DFT results

Measurements on Bi4Ge3O12 (I-43d) find a volume of 15.34 Å³/atom (diffraction). According to HSE06, Bi4Ge3O12 [I-43d] has a volume of 16 Å³/atom.
At the r2SCAN level, sodium orthoplumbate (Na4PbO4) [P-1] shows a mean phonon frequency (Na) of 200 cm-1, a mean phonon frequency (Pb) of 121 cm-1 and a mean phonon frequency (O) of 344 cm-1.